With r2SCAN meta-GGA, we obtain for Pr2Rh3Ge5 [#72] an E_above_hull of 0.0 meV/atom, a density of states at the Fermi level of 0.42 per eV per atom, an unrenormalised electronic heat capacity coefficient of 9.9 mJ/(mol K²), a density of 8.55 g/cm³ and a M_tot (excl. 4f) of 0.00 μB per formula unit. Measurements on it find a Sommerfeld coefficient of 162 mJ/(mol K²) (roughly, enhanced by low-lying crystal-field excitations, from the heat capacity, on a polycrystal).
Calculations on Ag3Au4Al [#123] with r2SCAN meta-GGA yield an E_above_hull of 16 meV/atom, a cohesive energy of 3.39 eV per atom, a density of states at the Fermi level of 0.25 per eV per atom, an unrenormalised electronic heat capacity coefficient of 4.72 mJ/(mol K²), a density of 13.86 g/cm³ and a DFT+SOC formation energy of -0.156 eV per atom.
With r2SCAN meta-GGA, we obtain for Y3Zn3Ga8 [#71] an E_above_hull of 42 meV/atom, a cohesive energy of 3.31 eV per atom, a density of states at the Fermi level of 0.31 per eV per atom, an unrenormalised electronic heat capacity coefficient of 10.1 mJ/(mol K²) and a density of 6.64 g/cm³.
With r2SCAN meta-GGA, we obtain for Ni4Pt4Cu5 [I4/m] an E_above_hull of 42 meV/atom, a cohesive energy of 4.77 eV per atom, a density of states at the Fermi level of 0.73 per eV per atom, an unrenormalised electronic heat capacity coefficient of 22.2 mJ/(mol K²), a density of 13.61 g/cm³ and a DFT+SOC formation energy of -0.087 eV per atom.
Calculations on Sc2WMn3 [C2/m] with r2SCAN meta-GGA yield an E_above_hull of 110 meV/atom, a cohesive energy of 4.28 eV per atom, a density of states at the Fermi level of 0.91 per eV per atom, an unrenormalised electronic heat capacity coefficient of 12.84 mJ/(mol K²), a density of 7.24 g/cm³ and a DFT+SOC formation energy of 0.009 eV per atom.
With r2SCAN meta-GGA, we obtain for ZrRh5In2 [#139] an E_above_hull of 88 meV/atom, a cohesive energy of 5.25 eV per atom, a density of states at the Fermi level of 0.68 per eV per atom, an unrenormalised electronic heat capacity coefficient of 12.72 mJ/(mol K²) and a density of 10.92 g/cm³.
With r2SCAN meta-GGA, we obtain for InGa8 [#139] an E_above_hull of 137 meV/atom, a cohesive energy of 2.65 eV per atom, a density of states at the Fermi level of 0.33 per eV per atom, an unrenormalised electronic heat capacity coefficient of 6.93 mJ/(mol K²) and a density of 6.59 g/cm³.
Calculations on YMgGe [I4/mmm] with r2SCAN meta-GGA yield an E_above_hull of 0.0 meV/atom, a cohesive energy of 3.99 eV per atom, a density of states at the Fermi level of 0.33 per eV per atom, an unrenormalised electronic heat capacity coefficient of 2.37 mJ/(mol K²) and a density of 4.63 g/cm³.